{"formula": "hexagonal CdS", "sg": "#194", "xc": "r2SCAN+D4", "cell volume per atom [Å³ per atom]": 20, "observed": "CdS (F-43m): volume 24.81 Å³/atom (diffraction)"}
{"formula": "Hf2Au2Sn", "sg": "P42/mnm", "xc": "DFT-r2SCAN", "bulk elastic modulus [GPa]": 141}
{"formula": "rhombohedral KNbO3", "sg": "#148", "xc": "the Bethe-Salpeter equation (on r2SCAN's bands)", "lowest singlet exciton binding energy from the Bethe–Salpeter equation [eV]": 1.483, "splitting between the lowest singlet and the lowest bright exciton [meV]": 310, "total oscillator strength of the lowest bright exciton [per nm³]": 1.64, "lowest bright exciton oscillator strength for optimally polarised light [per nm³]": 2.5, "singlet–triplet energy gap ΔEST [meV]": 183.0}
{"formula": "tetragonal TiNbC2", "sg": "#123", "case": "SL with (m, n) = (1, 1)", "xc": "PBE+SOC", "DOS within ~0.4 eV of EF [states/eV per atom]": 0.315}
{"formula": "hexagonal TaNbN2", "sg": "#187", "xc": "DFT-r2SCAN", "cell volume per atom [Å³ per atom]": 11}
{"formula": "monoclinic BiBr", "sg": "#12", "xc": "DFT-HSE06", "calculated band gap Eg [eV]": 1.1}
{"formula": "GaP", "xc": "DFT-PBEsol", "Hill shear modulus [GPa]": 53.54, "aggregate Young's modulus Y (VRH) [GPa]": 132.7, "C11 [GPa]": 135.0, "C12 [GPa]": 59.55, "C44 [GPa]": 67.70, "highest Γ-point phonon frequency of the simulation cell [cm⁻¹]": 358.9, "observed": "shear modulus 56 GPa (polycrystal, 298 K), Young's modulus 140 GPa, C11 141.2 GPa (single crystal, 300 K), C12 62.03 GPa (zinc blende, 300 K), C44 70.33 GPa (single crystal, 300 K)"}
{"formula": "trigonal LiBeBN2", "sg": "#156", "xc": "DFT-HSE06", "calculated minimum direct energy gap [eV]": 7.27}
{"formula": "rhombohedral GeSe", "case": "freestanding sheet, 1-layer", "xc": "rev-vdW-DF2", "energy of cleavage [J m-2]": 0.5}
{"formula": "trigonal WMo2", "sg": "#164", "case": "+1.2% biaxial strain in the (0001) plane ({111} of the parent cubic lattice)", "xc": "DFT (LDA)", "DOS within ~0.4 eV of EF [states/eV per atom]": 0.619}
{"formula": "orthorhombic KGaTi2O6", "sg": "#38", "case": "spin polarization neglected", "xc": "DFT-r2SCAN", "calculated density [g/cm3]": 3.76, "cohesive energy of the solid [eV per atom]": 5.84}
{"formula": "Ag2HgS2", "sg": "C2/m", "xc": "r2SCAN+D4", "calculated density [g/cm3]": 6.92, "observed": "Ag2HgS2 (imiterite, P21/c): density 7.846 g/cm³ (calculated from cell, X-ray)"}
{"formula": "hexagonal VSi2", "xc": "PET-OMAD-S (machine-learned potential)", "Hill shear modulus [GPa]": 137.8, "aggregate Young's modulus Y (VRH) [GPa]": 328.0, "C11 [GPa]": 359.1, "C12 [GPa]": 57.66, "C13 [GPa]": 90.49, "C33 [GPa]": 396.5, "observed": "shear modulus 147.9 GPa (single crystal, Hill average of measured single-crystal elastic constants), Young's modulus 331 GPa, C11 357.8 GPa (experimental value quoted from Chu et al. 1996), C12 50.6 GPa (experimental value quoted from Chu et al. 1996), C13 68.1 GPa (experimental value quoted from Chu et al. 1996), C33 422.3 GPa (experimental value quoted from Chu et al. 1996)"}
{"formula": "rock-salt CsF", "sg": "#225", "case": "at p = 4 GPa", "xc": "DFT-PBEsol", "remark": "without LO-TO splitting", "highest optical phonon frequency at Γ [cm⁻¹]": 162, "observed": "CsF (Fm-3m): highest zone-centre phonon 127 cm⁻¹ (film, far-infrared transmission)"}
{"formula": "rhombohedral PbBi2Se4", "sg": "#166", "xc": "r2SCAN+rVV10", "bulk elastic modulus [GPa]": 37}
{"formula": "orthorhombic LuSBr", "sg": "#59", "xc": "DFT-HSE06", "calculated band gap Eg [eV]": 3.8}